Calculated properties

BaPtP (P213) / PBEsol+SOC / Δ_SC 0.018 meV / superconducting London penetration depth 150 nm / coherence length ξ 2100 nm / electronic heat capacity coefficient renormalised by electron-phonon coupling 3.4 mJ/(K² mol of formula units) / density of states at the Fermi level for both spins 0.36 per eV per atom / Drude plasma frequency 1.6 eV; vs experiment: Sommerfeld coefficient 2.7 mJ/(mol K²) (from 2.0 to 3.2 K, from the heat capacity, on a polycrystal)
NbO (Pm-3m) / r²SCAN / Δ_SC 0.36 meV / relative spread of the superconducting gap 100 % / superconducting London penetration depth 45 nm / coherence length ξ 240 nm / electronic heat capacity coefficient renormalised by electron-phonon coupling 2.5 mJ/(K² mol of formula units) / density of states at the Fermi level for both spins 0.34 per eV per atom; vs experiment: Sommerfeld coefficient 2.48 mJ/(mol K²) (ordered defect NaCl)
SrSnP (P4/nmm) / r²SCAN / Δ_SC 0.21 meV / relative spread of the superconducting gap 64 % / superconducting London penetration depth 60 nm / coherence length ξ 520 nm / electronic heat capacity coefficient renormalised by electron-phonon coupling 3.2 mJ/(K² mol of formula units) / density of states at the Fermi level for both spins 0.29 per eV per atom; vs experiment: Sommerfeld coefficient 2.769 mJ/(mol K²) (by heat capacity, on a single crystal)
C14 CeOs2 (P63/mmc) / PBEsol+SOC / Δ_SC 0.24 meV / relative spread of the superconducting gap 33 % / superconducting London penetration depth 95 nm / coherence length ξ 110 nm / electronic heat capacity coefficient renormalised by electron-phonon coupling 13 mJ/(K² mol of formula units) / density of states at the Fermi level for both spins 1.17 per eV per atom; vs experiment: Sommerfeld coefficient 21.99 mJ/(mol K²) (MgZn2 type)
Li2IrSi3 (P63/mmc) / r²SCAN / Δ_SC 0.35 meV / relative spread of the superconducting gap 52 % / superconducting London penetration depth 58 nm / coherence length ξ 250 nm / electronic heat capacity coefficient renormalised by electron-phonon coupling 5.3 mJ/(K² mol of formula units) / density of states at the Fermi level for both spins 0.25 per eV per atom; vs experiment: Li2IrSi3 (trigonal, P31c): Sommerfeld coefficient 5.298 mJ/(mol K²) (specific heat)
hexagonal MgB2 / r²SCAN / Δ_SC 2.4 meV / relative spread of the superconducting gap 180 % / superconducting London penetration depth 36 nm / coherence length ξ 49 nm / electronic heat capacity coefficient renormalised by electron-phonon coupling 2.6 mJ/(K² mol of formula units) / density of states at the Fermi level for both spins 0.22 per eV per atom; vs experiment: Sommerfeld coefficient 2.601 mJ/(mol K²) (specific heat)
β-MoB2 (R-3m) / r²SCAN / Δ_SC 0.098 meV / superconducting London penetration depth 37 nm / coherence length ξ 1000 nm / electronic heat capacity coefficient renormalised by electron-phonon coupling 3.0 mJ/(K² mol of formula units) / density of states at the Fermi level for both spins 0.30 per eV per atom / Drude plasma frequency 6.3 eV; vs experiment: MoB2 (phase not stated): Sommerfeld coefficient 3.39 mJ/(mol K²)
NaCl-type ThC / PBEsol+SOC / Δ_SC 2.3 meV / relative spread of the superconducting gap 59 % / superconducting London penetration depth 71 nm / coherence length ξ 17 nm / electronic heat capacity coefficient renormalised by electron-phonon coupling 6.9 mJ/(K² mol of formula units) / density of states at the Fermi level for both spins 0.77 per eV per atom; vs experiment: Sommerfeld coefficient 2.92 mJ/(mol K²)
MgZn2-type ZrRe2 / r²SCAN / Δ_SC 1.5 meV / relative spread of the superconducting gap 25 % / superconducting London penetration depth 66 nm / coherence length ξ 29 nm / electronic heat capacity coefficient renormalised by electron-phonon coupling 10 mJ/(K² mol of formula units) / density of states at the Fermi level for both spins 0.73 per eV per atom; vs experiment: Sommerfeld coefficient 12.9 mJ/(mol K²) (at low temperatures, from the heat capacity, on a polycrystal)
CaIrSi3 (I4mm) / r²SCAN / Δ_SC 0.55 meV / relative spread of the superconducting gap 44 % / superconducting London penetration depth 56 nm / coherence length ξ 140 nm / electronic heat capacity coefficient renormalised by electron-phonon coupling 7.0 mJ/(K² mol of formula units) / density of states at the Fermi level for both spins 0.37 per eV per atom; vs experiment: Sommerfeld coefficient 6.6 mJ/(mol K²) (from 0.35 to 5 K, by heat capacity, on single crystals)
merenskyite (PdTe2) / PBEsol+SOC / Δ_SC 0.15 meV / relative spread of the superconducting gap 60 % / superconducting London penetration depth 46 nm / coherence length ξ 630 nm / electronic heat capacity coefficient renormalised by electron-phonon coupling 5.6 mJ/(K² mol of formula units) / density of states at the Fermi level for both spins 0.52 per eV per atom; vs experiment: Sommerfeld coefficient 6 mJ/(mol K²) (from 0.4 to 3 K, from the normal state's heat capacity, on a single crystal)
NbB2 (I41/amd) / r²SCAN / Δ_SC 1.4 meV / relative spread of the superconducting gap 29 % / superconducting London penetration depth 31 nm / coherence length ξ 74 nm / electronic heat capacity coefficient renormalised by electron-phonon coupling 3.9 mJ/(K² mol of formula units) / density of states at the Fermi level for both spins 0.33 per eV per atom; vs experiment: NbB2 (P6/mmm): Sommerfeld coefficient 2.331 mJ/(mol K²)